First-principles data

HSE06 hybrid DFT predicts that MgCN2 (P63/mmc) (+6.75% shear strain between [1-100] and [0001]) has a calculated minimum direct band gap of 5.505 eV. When YTaO4 (C2/c) is measured, the optical gap is 5.0 eV (single crystal, absorption edge from Tauc plots of polarized transmittance). DFT (PBEsol) gives M-yttrium tantalate (C2/c, no. 15) a calculated minimum direct band gap of 4.174 eV.